| crystal | space group | case | expt. | functional | bulk modulus [GPa] |
|---|---|---|---|---|---|
| ScAl2N3 | #119 | - | - | DFT (r2SCAN) | 187 |
| LiEu2NiN2 | #47 | - | - | DFT (r2SCAN) | 90 |
| Li2O | Fm-3m | at 10 GPa | Li2O (Fm-3m) at ambient pressure: bulk modulus = 82 GPa (300 K, from elastic constants by inelastic neutron scattering) | DFT-LDA | 132 |
| B1 NaH | - | - | bulk modulus = 19 GPa (NaCl) | DFT (PBE) | 23 |
| K4H3I | #221 | - | - | PET-OMAD-S (machine-learned potential) | 15 |
| MgMoO3 | #2 | - | - | DFT (r2SCAN) | 176 |
| hexagonal Ni2Si | - | - | Ni2Si (Pbnm, Pnma): bulk modulus = 147 GPa (third-order Birch-Murnaghan fit to 75 GPa, X-ray diffraction) | DFT (r2SCAN) | 228 |
| CsRbAu2 | #225 | - | - | r2SCAN+rVV10 | 18 |
| YPt2Ga | #62 | - | - | DFT (PBE) | 129 |
| TiNbC2 | #123 | - | - | DFT (PBEsol) | 296 |
| PdCuSn2 | #164 | - | - | DFT (r2SCAN) | 104 |
| Mg4TlAg3 | #229 | - | - | PET-OMAD-S (machine-learned potential) | 59 |
| IrCu | #187 | - | - | DFT (PBEsol) | 268 |
| InAlMoO6 | #150 | - | - | r2SCAN+U | 191 |
| Sr2TiNbO6 | #123 | - | - | SevenNet-l3i5 (machine-learned potential) | 163 |
| 2H delafossite AgAlO2 | - | - | - | PET-OMAD-S (machine-learned potential) | 165 |
| C15 ZrMn2 | #227 | - | ZrMn2 (P63/mmc): bulk modulus = 150 GPa (powder, high-pressure X-ray diffraction) | DFT (PBE) | 177 |
| B2PSb | #160 | ε_biax = +3% in the (0001) plane | - | DFT (PBEsol) | 103 |
| ZrTiN2 | #123 | - | - | PET-OMAD-S (machine-learned potential) | 256 |
| CuGaSnSe4 | #82 | - | - | r2SCAN+rVV10 | 43 |
| zinc-blende InAs | #216 | - | bulk modulus = 57.94 GPa | DFT (PBEsol) | 56 |
| Ta4CoSi | #124 | - | - | DFT (r2SCAN) | 228 |
| B2 RhAl | #221 | - | - | DFT (PBEsol) | 213 |
| CsNO3 | #160 | - | CsNO3 (P31): bulk modulus = 19.2 GPa | r2SCAN+rVV10 | 20 |
| Si3GeO8 | #5 | - | - | rigid-ion Morse (force field) | 9 |
| CeCrFeB6 | Imm2 | no spin | - | DFT (r2SCAN) | 251 |
| Ba9Sr11O20 | #166 | - | - | DFT (r2SCAN) | 84 |
| GaAlP2 | P3m1 | -1% biaxial strain in the (0001) plane | - | DFT (PBEsol) | 91 |
| TiAl2Ru3 | #123 | - | - | PET-OMAD-S (machine-learned potential) | 204 |
| rock-salt RbCl | - | under 0.5 GPa | RbCl (NaCl structure, Fm-3m) at ambient pressure: bulk modulus = 15.6 GPa (298 K, adiabatic) | PET-OMAD-S (machine-learned potential) | 18 |
| Hg2UO4 | #166 | - | - | r2SCAN+rVV10 | 106 |
| TmRu3B2 | #191 | - | - | DFT (PBE) | 228 |